We ran DFT (r2SCAN) on Cs3IrF7 (P4/mbm) and found that its volume is 20.5 A^3/atom.
When C8H12Cl4N4O2V2 (P-1) (pressurized to 0.5 GPa) is calculated with rVV10, the volume is 12.4 A^3/atom. As measured, C8H12Cl4N4O2V2 (P-1) at ambient pressure has a volume of 13.76 Å³/atom (120 K, diffraction).